DFT results

We ran r2SCAN on Ga₅Au₃Sc₂ (space group #36) and found that its ρλ along the worst axis is 59.6 ×10⁻¹⁶ Ω m².
We ran r2SCAN shifted to the HSE06 gap with spin–orbit coupling on PbLi₂P₂O₇ (space group #155) and found that its energy at which direct absorption first reaches 1 per micrometre is 5.38 eV, its theoretical blueshift of the absorption onset from the bandgap is 0.10 eV, its energy at which direct absorption first reaches 10 per micrometre is 5.45 eV, its α_dir(589 nm) is 0.00 per μm and its ideal solar cell efficiency for a 0.5 μm thick absorber with direct absorption only is 0.0 %.
When Sn₂Cd₂SSe₃ (space group #25) is calculated with MN15-L (remark: doubtful: the gap is so narrow that the bands may be crossed or inverted), the theoretical minimum direct energy gap is 0.909 eV.
When CdGeAsP (space group #24) is calculated with r2SCAN with spin–orbit coupling (remark: The undoped crystal's own electrons and holes change the coefficient by 10 μV/K or more up to 10¹⁸ per cm³ at 900 K, and the second set's often at heavier doping and lower temperature too. Those values hang on the gap, and on giving electrons and holes the same relaxation time. r2SCAN usually makes a gap too narrow. HSE06 gives these bands a gap of 1.07 eV), the intrinsic electrical conductivity divided by the relaxation time at 600 K is 0.0046 ×10¹⁸ per Ω m s and the intrinsic electrical conductivity divided by the relaxation time at 900 K is 0.075 ×10¹⁸ per Ω m s.
When 1T-PtS2 (space group P-3m1) (+1% biaxial strain in the (10-10) plane) is calculated with HSE06+D3, the cell volume per atom is 18.8 A^3/atom. Measurements on unstrained PtS2 (P-3m1) find a volume of 18.26 Å³/atom (diffraction).
We ran r2SCAN on chernovite (YAsO₄) (temperature: 300) and found that its κ_L,c(300 K) from DFT (r2SCAN) + phonon BTE is 18.03 W/m·K and its r2SCAN-calculated κ_ph/CLTE at room temperature is 3.54 MW/m.
We ran r2SCAN on RhRuNi₂ (space group #8) and found that its Ni 3d electron count per atom (filled states) is 8.8, its occupied Ni 3d band center relative to the Fermi level is -1.98 eV, its Ru 4d electron count per atom (filled states) is 7.2, its occupied Ru 4d band center relative to the Fermi level is -3.27 eV, its Rh 4d electron count per atom (filled states) is 8.2 and its occupied Rh 4d band center relative to the Fermi level is -3.39 eV.
When InMg₂Sc (space group #123) is calculated with r2SCAN, the elastic tensor component C11 is 76.6 GPa, the elastic tensor component C12 is 65.4 GPa, the elastic tensor component C13 is 31.7 GPa, the elastic tensor component C33 is 96.0 GPa, the elastic tensor component C44 is 49.5 GPa and the elastic tensor component C66 is 56.7 GPa.
When electrons in GaBi₃O₆ (space group #36) is calculated with r2SCAN with spin–orbit coupling, the peak thermoelectric power factor per relaxation time at room temperature is 5.7 ×10¹⁰ W/(m K² s), the peak thermoelectric power factor per relaxation time at 600 K is 12 ×10¹⁰ W/(m K² s) and the peak thermoelectric power factor per relaxation time at 900 K is 17 ×10¹⁰ W/(m K² s).
When InScS₃ (space group #141) (temperature: 300) is calculated with r2SCAN, the κ_L,c(300 K) from DFT (r2SCAN) + phonon BTE is 3.31 W/m·K.
We ran OFR2 on Ru₃Ti₂Hf (space group #123) and found that its ΔH_f is -0.77 eV/atom.
We ran r2SCAN on Sc₂YNa₃S₆ (space group #12) and found that its convex hull distance ΔE_hull is 8 meV per atom, its E_coh is 4.81 eV/atom and its density ρ is 2.90 g/cm^3.
We ran r2SCAN+rVV10 on MgGeI₄ (space group #12) and found that its ΔH_f is -0.76 eV/atom.
When ScFr₃F₆ (space group #87) is calculated with PBEsol (remark: doubtful: two programs disagree under PBEsol), the hole effective mass m_h* harmonically averaged over directions is 3.212 m0.
We ran r2SCAN on RbTlSe₂O₈ (space group #148) and found that its convex hull distance ΔE_hull is 0.0 meV per atom, its E_coh is 3.52 eV/atom, its density ρ is 4.89 g/cm^3 and its formation energy per atom including spin-orbit coupling is -0.961 eV/atom.
We ran vdW-DF-C09 on the (101) surface of K2MnCl4Br2 (space group I4/mmm) (5.7 Å film) and found that its surface ionisation energy is 6.18 eV.
When Pt₃NiGe₂ (space group #72) is calculated with r2SCAN, the zz component of the Ni electric-field-gradient tensor in its principal axis system is -2.13 ×10²¹ V/m², the η of the EFG at Ni is 0.29, the size of the Ni NMR quadrupolar coupling C_Q is 8.34 MHz, the highest NQR transition frequency for Ni is 4.23 MHz, the zz component of the Ge electric-field-gradient tensor in its principal axis system is -7.31 ×10²¹ V/m² and the η of the EFG at Ge is 0.43.
When δ-PbCsI₃ is calculated with r2SCAN0, the ΔH_f is -1.26 eV/atom. When it is measured, the formation enthalpy is -538.9 kJ/mol, or -1.117 eV/atom (solution calorimetry in DMSO).
We ran PBEsol+DMFT on Si_Mo[0] in MoSi₂C₃ (space group #186) (48-atom supercell) and found that its highest long-lived on-site d-electron moment in the paramagnetic (PM) phase is 0.249 μ_B and its largest instantaneous d-shell magnetic moment is 1.752 μ_B.
We ran r2SCAN on ZnSi₃P₂ (space group #119) and found that its cell volume per atom is 19.4 A^3/atom.
When Sn₁₂Co₄Y (space group #204) is calculated with r2SCAN, the NN Co–Sn separation is 2.52 Å and the NN Y–Sn separation is 3.41 Å.
When MgRb₂CsBr₅ (space group #71) (+0.75% (100) biaxial strain) is calculated with PBEsol (remark: without LO-TO splitting), the maximum zone-center phonon frequency (no LO-TO splitting) is 247 cm⁻¹.
We ran HSE06 on Luᵢ in Hf₃Lu₄O₁₂ (space group #2) and found that its (+3/+2) thermodynamic transition level above the valence band edge is 4.68 eV, its (+3/+2) thermodynamic transition level below the conduction band edge is 1.52 eV, its (+2/+1) thermodynamic transition level above the valence band edge is 4.83 eV and its (+2/+1) thermodynamic transition level below the conduction band edge is 1.37 eV.
When P6/mmm YB2(11-20) on Fd-3m ZnFe2O4(100) is calculated with r2SCAN+rVV10 with HSE06 band edges (remark: this method failed a lab check: a barrier's change between two metals on one substrate), the n-type Schottky barrier is 0.89 eV and the p-type Schottky barrier is 1.99 eV.
When Ta₃SnS₆ (space group #193) is calculated with r2SCAN, the hyperbolic spectral bandwidth Δ(ħω) is 0.19 eV and the mean ε2 over 800–2500 nm (interband only, no Drude term) is 2.5.
We ran r2SCAN on TcCa₂NaH₆ (space group #225) and found that its cell volume per atom is 10.8 A^3/atom.
When UCs₂Br₅Cl (space group #107) is calculated with r2SCAN+U, the zz component of the Cs electric-field-gradient tensor in its principal axis system is 0.83 ×10²¹ V/m², the η of the EFG at Cs is 0.06, the size of the Cs NMR quadrupolar coupling C_Q is 0.069 MHz, the highest NQR transition frequency for Cs is 0.015 MHz, the zz component of the Cl electric-field-gradient tensor in its principal axis system is 2.20 ×10²¹ V/m² and the η of the EFG at Cl is 0.03.
When TlNO₂ (space group #152) is calculated with r2SCAN (remark: signs depend on the cell's orientation), the nonlinear optical coefficient d11 is 1.25 pm/V.
When ScAgP₂S₆ (space group #163) is calculated with r2SCAN+rVV10, the root-mean-square displacement of Ag along one axis at 0 K is 0.067 Å, the root-mean-square displacement of Sc along one axis at 0 K is 0.049 Å, the root-mean-square displacement of P along one axis at 0 K is 0.047 Å and the root-mean-square displacement of S along one axis at 0 K is 0.055 Å.
We ran Stillinger-Weber (force field) on HgZnCd₄Se₆ (space group #1) and found that its bulk elastic modulus is 56 GPa.
We ran LDA on In₂TeSe (space group #186) and found that its ΔH_f is -0.37 eV/atom.
When V_La[0] (16-fold site) in Zn₂Pd₅La₂ (space group #123) (36-atom cell, μ_i = μ_i(pure element)) is calculated with SevenNet-l3i5 (machine-learned potential), the energy of formation is 3.26 eV.